formula, space group, system, functional, remark, result, measured
NiCuAu₂, Fm3̄m, -, r2SCAN meta-GGA, -, density 15.10 g/cm³; cohesive energy 3.81 eV/atom; states at Fermi level 0.461 per eV per atom, -
Hg₂BrCl, I4mm, -, r²SCAN+rVV10, -, magnetic moment 0.0 μB/atom, -
Ni3Si, Pm-3m, -, r2SCAN meta-GGA, -, volume 10 Å³/atom, -
TiCl₂F, P4₂/mmc, -, "a learned potential, harmonic, on a structure that the potential relaxed and DFT didn't", -, "lowest optical phonon at Γ (negative if imaginary) by a learned potential 39 cm⁻¹; highest phonon at Γ without the LO shift by a learned potential 588 cm⁻¹; lowest phonon among the waves that double the cell (negative if imaginary) by a learned potential 26 cm⁻¹; most imaginary phonon (negative, or 0 if there is none) by a learned potential 0 cm⁻¹; top of the phonon spectrum by a learned potential 701 cm⁻¹; mean phonon frequency by a learned potential 233 cm⁻¹", -
Li₄H₃I, Pm3̄m, -, DFT (PBEsol), -, elastic Debye temperature 399.9 K, -
potassium hexafluoroarsenate, R3̄, -, AFQMC on cohesion (with the RPA's size correction), -, cohesive energy by AFQMC 3.75 eV per atom; share of the cohesive energy that comes from correlation 39 %, -
quaternary Heusler MnCoNiSn, F4̄3m, -, DFT (PBE), -, magnetic moment 1.3 μB/atom, "saturation moment per atom 1.2 μB (5 K, magnetisation isotherm to 50 kOe)"
2H-zinc sulphide, -, +1.5% biaxial strain in the (0001) plane, DFT (PBEsol), -, bulk modulus 73 GPa, unstrained ZnS (P63mc): bulk modulus 76 GPa (single crystal)
CoF4, Cmce, -, r2SCAN meta-GGA, -, density 3.68 g/cm³; energy above competing phases 11 meV/atom; cohesive energy 3.45 eV/atom, -
sinhalite (MgAlBO₄), -, -, DD-r²SCANH, -, calculated band gap 10.5 eV, -
Sr₂ZnO₂Br₂, I4/mmm, -, r²SCAN+rVV10, -, electron effective mass 0.39 m_e, -
LiSbN₂, Pmc2₁, -, r²SCAN+rVV10, -, magnetic moment 0.0 μB/atom, -
ZrGeO4, I41/amd, -, DFT (PBE), -, magnetic moment 0.0 μB/atom, -
NaGaGeO4, I-4, -, "r²SCAN, of the electrons alone, at long wavelengths", -, refractive index 1.658; birefringence 0.014, -
LiSn₄Se₈, F4̄3m, -, r²SCAN+rVV10, -, magnetic moment 0.0 μB/atom, -
UB2O6, Fmm2, -, r²SCAN+rVV10, -, volume 16 Å³/atom, "UB2O6 (C2): volume 12.88 Å³/atom (296 K, diffraction)"
K₂TaNbO₆, C2, "N_O (site 1 of 5), 1 in 18", PBE0@PBE, "doubtful: the cells may differ in a second way, such as a distortion that only some of them made, so their differences needn't come from the stated change", calculated widest gap near the Fermi level 2.600 eV; calculated gap between filled and empty levels 2.600 eV, undoped KTa0.5Nb0.5O3 (alloy): band gap 3.6 eV
BaCdZnP₂, P3m1, -, r²SCAN+rVV10, -, volume 24 Å³/atom, -
tetragonal LaOCl, P4/nmm, -, r2SCAN meta-GGA, -, volume 20 Å³/atom, "volume 19.47 Å³/atom (293 K, diffraction)"
GeSi₃, Pm, "neutral V_Si (site 9 of 9), 24-atom cell, Ge-rich", SCAN, doubtful: it includes the strain energy of another functional's geometry, formation energy 3.3 eV, -
RbCr₂F₆, I4̄m2, -, r²SCAN+U, -, magnetic moment 0.0 μB/atom, -
YAlSi, Cmcm, -, "PBEsol, fully quasi-harmonic", -, mean linear thermal expansion at 300 K in the full quasi-harmonic approximation by PBEsol 11.6 10⁻⁶/K, -
YRhSi₃, I4mm, -, r2SCAN meta-GGA, -, density 5.44 g/cm³; energy above competing phases 14 meV/atom; cohesive energy 5.51 eV/atom; states at Fermi level 0.29 per eV per atom, -
"WS2, doped with 10^19.2 cm⁻³ Nb, grown at 1100 °C with anion share 0", -, -, VASP (PBEsol with hybrid band edges), "in holes, at the solubility limit", log10 of the doping limit per cm³ 19.21, -